First-principles data

Formula & Space group & Case & Theory & Result & experiment \\
\hline
A-type yttrium oxide & P-3m1 & at 10 gigapascals & PBE & static dielectric constant κ 16.8 & Y2O3 (cubic, Ia-3) at ambient pressure: static permittivity 15 \\
trigonal ScCuS$_2$ & P3m1 & - & r2SCAN+D3 & calculated density 4.03 g/cm^3; signed distance to the hull of all other phases (positive above) -30 meV atom⁻¹ & - \\
orthorhombic SrScO$_4$B & Pnma & - & r2SCAN & net spin moment 0.00 μB per atom & - \\
cubic NiSbSe & P2$_1$3 & - & PBE & volume 19.2 Å^3/atom & volume 18.79 Å³/atom (diffraction) \\
cubic gold(I) sulfide (Au$_2$S) & Pn-3m & at 4 gigapascals & rSCAN & volume 23.4 Å^3/atom & Au2S (Pn-3m) at ambient pressure: volume 21.09 Å³/atom (diffraction) \\
rock-salt zirconium carbide & Fm-3m & at 12 gigapascals & PBEsol & lattice parameter a 4.600 Å; calculated density 7.044 g/cm^3; mean NN distance 2.300 Å; minimum first-shell distance around C 2.300 Å; largest C–ligand distance in the first coordination shell 2.300 Å; relative volume change -4.530 % & ZrC (Fm-3m) at ambient pressure: a = 4.685 Å, density 6.63 g/cm³ (298 K) \\
tetragonal TiCaSrO$_4$ & I4mm & - & r2SCAN & volume 13.0 Å^3/atom & - \\
beta-LiAl & Fd-3m & +3% uniaxial strain along [111], other dimensions held & PBEsol & (ρλ)_c 24.15 10⁻¹⁶ Ω m²; strain energy E$_s$ 4.683 meV atom⁻¹; σ$_{uniaxial}$ (tensile > 0) 3.197 GPa & - \\